| formula | space group | system | measured | theory | remark | V/N [Å³ per atom] |
|---|---|---|---|---|---|---|
| ScAuAg | I4mm | -2% uniaxial strain along [110] | - | HSE12s | - | 18.4 |
| LiNbFeSi | F-43m | - | - | DFT (r2SCAN) | - | 12.1 |
| Ga₂AlN₃ (gallium aluminum nitride) | C222 | - | - | DFT (r2SCAN) | - | 11.1 |
| Ti-Rh-Au compound Ti₂Rh₅Au | Pbam | - | - | DFT (r2SCAN) | - | 14.3 |
| YWN₃ (yttrium tungsten nitride) | C2/c | - | - | DFT (r2SCAN) | - | 15.2 |
| CuP₂ (copper phosphide) | P2₁/c | - | volume = 16.14 Å³/atom (diffraction) | DFT (r2SCAN) | - | 16.0 |
| cubic double perovskite Sr₂CrReO₆ | - | - | - | DFT (r2SCAN) | doubtful | 12.0 |
| BaZnO₂ (barium zinc oxide) | P3₁21 | - | volume = 16.84 Å³/atom (diffraction) | vdW-DF-cx | - | 16.8 |
| AuGeBi | P3m1 | - | - | hybrid DFT (HSE06) | - | 24.4 |
| La-Pd-Cu-Zn compound LaPdCuZn | R3m | -1.2% (11-20) biaxial strain | - | PET-OMat-S (machine-learned potential) | - | 20.1 |
| KCu2AsS4 | I-42m | - | - | r²SCAN+rVV10 | - | 20.5 |
| In2Ga2PAs3 | Fmm2 | - | - | DFT (r2SCAN) | - | 24.8 |
| Pt₃AuO₆ (platinum gold oxide) | Cmmm | - | - | DFT (r2SCAN) | - | 11.8 |
| Hf-Pt-Pd-Cu compound HfPtPdCu | I-4m2 | - | - | hybrid DFT (HSE06) | - | 15.4 |
| Al₆AsN₅ | P31m | - | - | DFT (r2SCAN) | - | 11.9 |
| Pb₃Sn₂SeTe₄ | I4/mmm | - | - | PET-OMAD-S (machine-learned potential) | - | 31.5 |
| BaHgGeSe₄ | Ama2 | - | volume = 29.65 Å³/atom (153 K, diffraction) | r²SCAN+rVV10 | - | 29.9 |
| eta-Mn₃N₂ | - | +3% (001) biaxial strain | - | DFT-PBEsol | - | 9.7 |
| BaSnTeO₆ | P-31c | - | - | DFT (r2SCAN) | - | 15.9 |
| BaLaF₅ (barium lanthanum fluoride) | C2/c | - | - | DFT-PBEsol | - | 16.2 |
| La₂IrGe (lanthanum iridium germanide) | P2₁/m | - | - | DFT (r2SCAN) | - | 25.9 |
| BiO(IO₃) | Pca2₁ | - | volume = 14.96 Å³/atom (296 K, diffraction) | HSE06+D3 | - | 14.5 |
| Ti₂VN₃ (titanium vanadium nitride) | P-3m1 | - | - | DFT (r2SCAN) | - | 9.3 |
| Au₃AsSe₄ | I-42m | - | - | MACE-MPA-0 (machine-learned potential) | - | 26.6 |